compound, source, unit cell volume [Å³]
"NH4F (wurtzite (B4), P63mc, Z = 2)", experimental, 122.5
"Hg4As2O7 (Pnma, Z = 4, diffraction)", experimental, 881.5
"SrCuN (Pnma, 36 atoms per cell, diffraction)", experimental, 645
"ErMn2Ge2 (CeAl2Ga2 type, I4/mmm, Z = 2)", experimental, 171.5
"CdSO4 (Pmn21, 12 atoms per cell, diffraction)", experimental, 145.4
"CaBeB2O5 (P21/c, Z = 4, diffraction)", experimental, 329.7
"Zr4Os2C (eta (filled Ti2Ni type), Fd-3m, Z = 16)", experimental, 1911
"Na2FeO4 (Cmcm, Z = 4, powder, diffraction cell quoted from ICSD 50478)", experimental, 379.9